DFT results

We ran r2SCAN on hexagonal ReK$_2$H$_9$ (space group P-62m) and found that its volume is 12.1 Å3/atom. As measured, it has a volume of 12.23 Å³/atom (diffraction). When Ni2Sc2O7 (space group Fd-3m) is calculated with r2SCAN+U, the C$_{11}$ is 419 GPa, the C$_{12}$ is 139 GPa and the C$_{44}$ is 138 GPa. We ran r2SCAN on Sr2CuGe2 (space group C2/m) and found that its ε$_2$ at 0.5 eV excluding the intraband (Drude) term is 15, its ε$_2$ at 0.75 eV excluding the intraband (Drude) term is 7.1, its ε$_2$ at 1 eV excluding the intraband (Drude) term is 14, its ε$_2$ at 1.25 eV excluding the intraband (Drude) term is 14, its ε$_2$ at 1.5 eV excluding the intraband (Drude) term is 12 and its ε$_2$ at 2 eV excluding the intraband (Drude) term is 12. We ran r2SCAN+rVV10 on the Pt(100) [Fm-3m]/CaTiSiO$_5$(100) [P2$_1$/c] interface and found that its minimum interfacial distance is 2.07 angstrom and its dipole potential step across the interface is 1.19 eV.